{"formula": "C14H13CuN3OS", "sg": "P-1", "xc": "r2SCAN+rVV10", "volume [Å³ per atom]": 9.8}
{"formula": "AgCo2Al3", "sg": "P4/mmm", "xc": "HSE06 hybrid DFT", "volume [Å³ per atom]": 12.9}
{"formula": "Ra2Cu2PuSe5", "sg": "No. 12", "xc": "r2SCAN+rVV10", "volume [Å³ per atom]": 26.9}
{"formula": "Cu5Sn", "sg": "No. 155", "xc": "DFT (PBEsol)", "volume [Å³ per atom]": 13.0}
{"formula": "Te4O9", "sg": "No. 148", "xc": "r2SCAN+rVV10", "volume [Å³ per atom]": 14.0, "expt.": "volume = 13.97 Å³/atom (diffraction)"}
{"formula": "Fe5Pt3Pd2", "sg": "No. 123", "xc": "DFT (PBEsol)", "volume [Å³ per atom]": 13.3}
{"formula": "double perovskite Ca2AlTaO6", "xc": "HSE06+D3", "volume [Å³ per atom]": 10.8}
{"formula": "Mn5ZnGa4", "sg": "P4/mmm", "xc": "r2SCAN meta-GGA", "volume [Å³ per atom]": 14.1}
{"formula": "BaAg2NpBr8", "sg": "P-1", "xc": "r2SCAN+rVV10", "volume [Å³ per atom]": 32.5}
{"formula": "RbLi2BrCl2", "sg": "Immm", "case": "+0.8% uniaxial strain along [010]", "xc": "HSE06 hybrid DFT", "volume [Å³ per atom]": 24.9}
{"formula": "ZnSc2Ni", "sg": "No. 123", "xc": "GAM", "volume [Å³ per atom]": 18.0}
{"formula": "kyanite (Al2SiO5)", "sg": "No. 2", "xc": "DFT (PBEsol)", "volume [Å³ per atom]": 9.2, "expt.": "volume = 9.13 Å³/atom (diffraction)"}